Computed values

Q: What does HSE06 give for NaNb3O9Zn (space group R-3)?
A: The calculated band gap is 4.89 eV.

Q: What does TASK give for Ga2AlN3 (space group I-4m2)?
A: The hole mass (harmonic mean over directions) is 0.495 m_e.

Task: estimate the PBEsol result for SrTiO3 (space group P4mm) (on the lattice of BaTiO3).
Answer: mean electronic relative permittivity 5.808 and long-wavelength refractive index (mean over directions) 2.410
Experiment gives unstrained SrTiO3 (cubic perovskite, Pm-3m) an electronic permittivity of 5.1 (single crystal, ellipsometry). Experiment gives unstrained SrTiO3 (cubic, Pm-3m) a refractive index of 2.409 (at 589 nm, synthetic).

Task: estimate the r2SCAN result for C15 LuRh2 (space group Fd-3m).
Answer: calculated band gap 0.00 eV
Experiment gives LuRh2 (Fd-3m) a band gap of 0 eV (Laves, a metal, no gap).

Task: estimate the PBE result for I2Pd2Te (space group P-6m2).
Answer: volume 31.4 Å³ per atom

Task: estimate the PBEsol result for BaO3Ti (space group P4mm).
Answer: density 6.12 g/cm³
Measurements on BaO3Ti (phase II) find a density of 6.02 g/cm³ (calculated density, as from X-ray cell).

Task: estimate the r2SCAN+U result for O4VW (space group I41md).
Answer: density 7.57 g/cm³

Task: estimate the r2SCAN result for Al2Ca2O5 (space group Pbam).
Answer: density 3.63 g/cm³, energy above competing phases 66 meV/atom and cohesive energy 6.08 eV/atom
As measured, Al2Ca2O5 (Ima2) has a density of 3.481 g/cm³ (X-ray density).

Task: estimate the HSE06@PBE result for a (010)-oriented surface of GeSi (space group C2/c) (11.8 Å film, hydrogen-capped).
Answer: calculated smallest direct gap 1.556 eV

Task: estimate the r2SCAN result for Co3S4 (space group I41/amd).
Answer: density of states within about 0.4 eV of the Fermi level 0.654 states/eV per atom

Q: What does r2SCAN give for Fe2Se3 (space group Imm2)?
A: The magnetic moment is 0.00 μB per atom.

Q: What does r2SCAN give for GePd2Si (space group Pmc21) (remark: doubtful: it includes the strain energy of another functional's geometry)?
A: The formation energy is -0.45 eV per atom.